compound & symmetry & case & lab value & theory & remark & result \\
\hline
RuRhCo₆ & Pmm2 & - & - & WC & - & DOS within ~0.2 eV of EF 1.125 states/eV per atom; spin polarization near EF -9.53 %; maximum local spin moment 1.626 μB \\
VZnGa₂ & I-4m2 & -1.2% uniaxial strain along [001] & - & vdW-DF3-opt2 & - & DOS within ~0.2 eV of EF 0.522 states/eV per atom; mean magnitude of the group velocity on the Fermi surface 3.512 10⁵ m/s; E(ε) − E(0) 1.274 meV atom⁻¹; axial stress under uniaxial loading (tensile positive) -2.350 GPa \\
Au₃AgZn₂ & P4/mmm & - & - & PBEsol & - & DOS within ~0.2 eV of EF 0.260 states/eV per atom \\
MgCu4In & F-43m & - & - & r2SCAN & - & DOS within ~0.2 eV of EF 0.437 states/eV per atom \\
ScPd₂Au & P4/mmm & - & - & HSE06 & - & DOS within ~0.2 eV of EF 0.159 states/eV per atom; mean magnitude of the group velocity on the Fermi surface 5.008 10⁵ m/s \\
Ta₂V₂W₃ & R-3m & - & - & vdW-DF3-opt2 & - & DOS within ~0.2 eV of EF 0.978 states/eV per atom \\
Ag4ZnIn2 & C2/m & (100) surface, 11.9 Å film & - & r2SCAN & doubtful & DOS within ~0.2 eV of EF 0.411 states/eV per atom \\
HfFe₄Cu & F-43m & - & - & optB88-vdW & - & DOS within ~0.2 eV of EF 1.116 states/eV per atom; spin polarization near EF -39.03 %; maximum local spin moment 1.825 μB \\
Co3GeSi & Cmcm & -0.8% biaxial strain in the (001) plane & - & PBEsol & - & DOS within ~0.2 eV of EF 0.556 states/eV per atom; spin polarization near EF -5.17 %; maximum local spin moment 0.604 μB; E(ε) − E(0) 1.591 meV atom⁻¹; average in-plane stress (σxx + σyy)/2 (tensile > 0) -2.652 GPa \\
ScPd₂Ga₄ & R-3m & -2% uniaxial strain along [11-20] & - & r2SCAN & - & DOS within ~0.2 eV of EF 0.331 states/eV per atom; E(ε) − E(0) 2.348 meV atom⁻¹; axial stress under uniaxial loading (tensile positive) -2.233 GPa \\
Co₇CuNi₂ & P3m1 & - & - & r2SCAN & - & DOS within ~0.2 eV of EF 0.679 states/eV per atom; spin polarization near EF -61.77 %; maximum local spin moment 1.938 μB \\
AlB2-type CrB2 & P6/mmm & +2.25% biaxial strain in the (11-20) plane & CrB2 (P6/mmm): ordered moment 0.5 μB (for Cr, in a cycloidal order, by neutron scattering, on a very thin sample) & PBEsol & - & DOS within ~0.2 eV of EF 0.850 states/eV per atom; mean magnitude of the group velocity on the Fermi surface 2.605 10⁵ m/s; spin polarization near EF 53.61 %; maximum local spin moment 0.820 μB; E(ε) − E(0) 10.69 meV atom⁻¹; average in-plane stress (σxx + σyy)/2 (tensile > 0) 10.23 GPa \\